Calculated properties

Compound  Space group  Functional  Theoretical band gap [eV]  measured
wurtzite ZnTe  P63mc  LDA  1.03  ZnTe (P63mc): band gap 2.3 eV (nanostructure, micro-photoluminescence of single nanowires at room temperature)